First-principles data

ReNa2KCs2O6 (C2/m) by r²SCAN → computed min. direct gap 2.70 eV, computed E_gap with SO coupling 2.57 eV
VNaOF4 (P2_1/c) by HSE06 → computed min. direct gap 5.40 eV, computed E_gap with SO coupling 5.37 eV
monoclinic chromium trichloride by r2SCAN0 → computed min. direct gap 5.29 eV [observed: optical gap 3.1 eV (monoclinic layered, optical transmission)]
radium hafnium fluoride RaHfF6 (R-3m) by HSE06 → computed min. direct gap 9.18 eV, computed E_gap with SO coupling 9.18 eV, computed spin-orbit-corrected direct band-gap energy 9.18 eV